DFT results

* Y<sub>2</sub>Pt<sub>8</sub>Sb in Amm2: r2SCAN width of the energy range where the principal components of Re ε differ in sign 0.00 eV, average interband contribution to Im(ε) in the 800–2500 nm range 51
* MnSnVF<sub>6</sub> in P-31c: r²SCAN+U Curie point T<sub>c</sub> 15 K, T<sub>ord</sub> (mean field) 33 K, Curie–Weiss temperature -28 K, total magnon bandwidth W<sub>mag</sub> 5.7 meV, spin-wave stiffness 16 meV Å², exchange constant A 0.09 pJ/m
* Sn<sub>2</sub>S<sub>3</sub>Se in C2/m, -1% isotropic strain within the (001) plane: rev-vdW-DF2 calculated bandgap 0.46 eV
* PtNiCu<sub>2</sub> in I4/mmm: vdW-DF2 electronic density of states near the Fermi level (within about 0.2 eV) 1.332 states/eV per atom, direction-averaged Drude plasma frequency 5.401 eV, bare in-plane plasma frequency ω<sub>p</sub>,ab 5.743 eV, bare c-axis plasma frequency ω<sub>p</sub>,c 4.644 eV, orientationally averaged ρλ figure of merit 8.439 10⁻¹⁶ Ω m², resistivity–mean free path product in the basal plane 7.277 10⁻¹⁶ Ω m²
* CaNiAl<sub>9</sub> in P6<sub>3</sub>/mmc: r2SCAN largest phonon frequency in the Brillouin zone 366 cm^-1, average phonon frequency ⟨ω⟩ 227 cm^-1, Debye temperature θ<sub>D</sub> from the average phonon frequency 435 K, largest gap in the vibrational density of states (VDOS) 0 cm^-1, zero-point energy (ZPE) 42.2 meV per atom, heat capacity per unit mass at constant volume and 298 K 0.721 J/g·K
* C<sub>14</sub>H<sub>20</sub>Cl<sub>2</sub>N<sub>2</sub>Na<sub>2</sub>O<sub>7</sub>S<sub>2</sub> in C2: r²SCAN+rVV10 and r²SCAN C<sub>11</sub> 33.4 GPa, C<sub>12</sub> 10.1 GPa, C<sub>13</sub> 11.9 GPa, C<sub>22</sub> 30.6 GPa, C<sub>23</sub> 12.8 GPa, C<sub>33</sub> 24.0 GPa
* PtZr<sub>3</sub>SSe<sub>7</sub> in P3m1: HSE06+D3(BJ) formation energy per atom -1.31 eV atom⁻¹
* Ag<sub>3</sub>Cu in I4/mmm: r²SCAN+rVV10 electronic density of states near the Fermi level (within about 0.2 eV) 0.266 states/eV per atom, average band velocity magnitude at E<sub>F</sub> 13.31 10⁵ m/s
* Lu<sub>7</sub>BiMo<sub>4</sub>O<sub>24</sub> in P1: r²SCAN+U magnetic moment per atom 0.00 μB/atom
* CsW<sub>3</sub>Cl<sub>9</sub> in P-3: r²SCAN+U+rVV10 5p-projected electron count per Cs site in the occupied bands 6.0, VBM-referenced center of mass of the occupied Cs 5p partial DOS -6.87 eV, 5d-projected electron count per W site in the occupied bands 4.5, VBM-referenced center of mass of the occupied W 5d partial DOS -2.96 eV, 3p-projected electron count per Cl site in the occupied bands 5.4, VBM-referenced center of mass of the occupied Cl 3p partial DOS -3.04 eV
* Cu<sub>2</sub>CdSiS<sub>2</sub>Te<sub>2</sub> in C2, uniaxial [001] strain of +1%: r²SCAN+D3(BJ)-ATM strain-induced change in total energy 0.349 meV per atom, tension-positive uniaxial stress 0.492 GPa
* lutetium oxysulfate in C2/c: r2SCAN average QTAIM charge of Lu 2.25 e, average QTAIM charge of S 4.11 e, average QTAIM charge of O -1.43 e
* Mg<sub>2</sub>CdO<sub>2</sub>(SO<sub>4</sub>) in P-1: r2SCAN energy separation ΔE to the next valence band 0.05 eV
* B1 lead selenide: PBE+D3 shear modulus (isotropic average) 29.6 GPa, polycrystalline elastic modulus E 74.5 GPa, ν (polycrystalline) 0.260, c<sub>11</sub> 136 GPa, c<sub>12</sub> 9.8 GPa, c<sub>13</sub> 9.8 GPa [expt.: shear modulus = 25.4 GPa, Young's modulus = 65.2 GPa (rock salt, ultrasonic sound velocity), Poisson's ratio = 0.27 (polycrystal, PECS sintered), C11 = 123.7 GPa (300 K), C12 = 19.7 GPa (rock salt, 77.4 K)]
* CuCoP<sub>2</sub>O<sub>7</sub> in P1: r²SCAN+U and HSE06 (remark: signs depend on the cell's orientation) piezoelectric stress constant (e<sub>11</sub>) -0.39 C m⁻², piezoelectric stress constant (e<sub>12</sub>) 0.73 C m⁻², piezoelectric stress constant (e<sub>13</sub>) -0.65 C m⁻², piezoelectric stress constant (e<sub>14</sub>) 0.01 C m⁻², piezoelectric stress constant (e<sub>15</sub>) -0.60 C m⁻², piezoelectric stress constant (e<sub>16</sub>) 0.99 C m⁻²
* BaCuN in C2/c: r2SCAN average QTAIM charge of Ba 1.34 e, average QTAIM charge of Cu 0.20 e, average QTAIM charge of N -1.55 e
* Pu(IO3)4 in P42/n: r²SCAN+rVV10 2p-projected electron count per O site in the occupied bands 4.8, VBM-referenced center of mass of the occupied O 2p partial DOS -2.82 eV
* TlBr<sub>2</sub> in I4<sub>1</sub>/a: r²SCAN+rVV10 shifted to the HSE06 gap calculated absorption threshold measured from the band-gap energy 0.14 eV, photon energy at which the direct absorption coefficient reaches 10 μm⁻¹ 2.68 eV, absorption coefficient at 589 nm from direct transitions 0.00 per μm, ideal solar cell efficiency for a 0.5 μm thick absorber with direct absorption only 11.2 %
* Na2Hg(HF2)F4 in Pnnm: r2SCAN VB effective density of states at 300 K 6.6e+20 cm^-3, spacing between the uppermost valence band and the next one of like spin 0.00 eV, energy separation between the spin-up and spin-down valence-band maxima 0.90 eV
* GdSb<sub>3</sub>O<sub>9</sub> in P2<sub>1</sub>/m: r2SCAN energy above hull (E<sub>hull</sub>) 0.0 meV per atom, cohesive energy (E<sub>coh</sub>) 4.83 eV atom⁻¹, calculated density 6.87 g/cm3, formation enthalpy with spin-orbit coupling -1.960 eV atom⁻¹
* Mg2Pd2Al in Immm: PBEsol formation energy per atom -0.64 eV atom⁻¹
* Li4Sr3Ge2N6 in C2/m, at 600 K: r2SCAN cubic anharmonic force as a percentage of the harmonic force at classical thermal displacements 25, four-phonon scattering as a percentage of all scattering of heat-carrying phonons 18, percentage of lattice thermal conductivity from wave-like tunnelling 36
* GaAl2N3 in Cm, Mg on Ga's site, site 2a at 0.33 0 0.66: r²SCAN with HSE06 band edges (remark: further charges may be stable) unpaired-electron count n<sub>unp</sub> at a net charge of 0 1, unpaired-electron count n<sub>unp</sub> at a net charge of -1 0.00
* bixbyite indium oxide, F<sub>O</sub>-C<sub>O</sub> associate: HSE06 metastable (4+/3+) defect level above the top of the valence band 1.48 eV, metastable (4+/3+) defect level below the bottom of the conduction band 1.13 eV, metastable (3+/2+) defect level above the top of the valence band 2.58 eV, metastable (3+/2+) defect level below the bottom of the conduction band 0.02 eV, metastable (2+/+) defect level above the top of the valence band 2.24 eV, metastable (2+/+) defect level below the bottom of the conduction band 0.36 eV
* Co<sub>2</sub>AuS<sub>4</sub> in Fd-3m: r2SCAN absorption cross section per unit volume of a small sphere in water from 400 to 700 nm 16 μm²/μm³, absorption cross section per unit volume of a small sphere in water from 700 to 1350 nm 3.8 μm²/μm³
* perovskite neodymium scandate: r2SCAN formation energy per atom -3.79 eV atom⁻¹
* CaB2ZrO6 in R-3c: r2SCAN effective mass of electrons 2.09 m_e
* BaYCuTe<sub>3</sub> in Cmcm: r²SCAN+rVV10 heat capacity per unit mass at constant volume and 298 K 0.217 J/g·K
* K<sub>2</sub>SrCr<sub>2</sub>O<sub>8</sub> in R-3m: r²SCAN with spin–orbit coupling spin splitting of the valence band 0.00 meV, coefficient α of the SOC-induced valence-band spin splitting 0.00 eV Å, conduction-electron spin splitting 0.00 meV, SOC-induced spin-splitting parameter α (conduction band) 0.00 eV Å
* InAs/Hg0.4375Cd0.0625Mg0.5S0.4375Te0.5625 on InAs(110): HSE06 with spin–orbit coupling (remark: this method failed a lab check: barrier for electrons) CBM of Hg<sub>0.4375</sub>Cd<sub>0.0625</sub>Mg<sub>0.5</sub>S<sub>0.4375</sub>Te<sub>0.5625</sub> relative to InAs 0.578 eV
* Au<sub>2</sub>ZnSb in R-3m: r2SCAN absorption cross section per unit volume of a small sphere in water from 400 to 700 nm 11 μm²/μm³, absorption cross section per unit volume of a small sphere in water from 700 to 1350 nm 2.1 μm²/μm³
* MgPt7Sb2P2 in I4/mmm: r2SCAN Sb quadrupolar coupling magnitude 127 MHz, highest Sb NQR frequency 38.2 MHz, electric field gradient V<sub>zz</sub> at P -2.11 ×10²¹ V/m², phosphorus electric field gradient (EFG) asymmetry parameter 0.00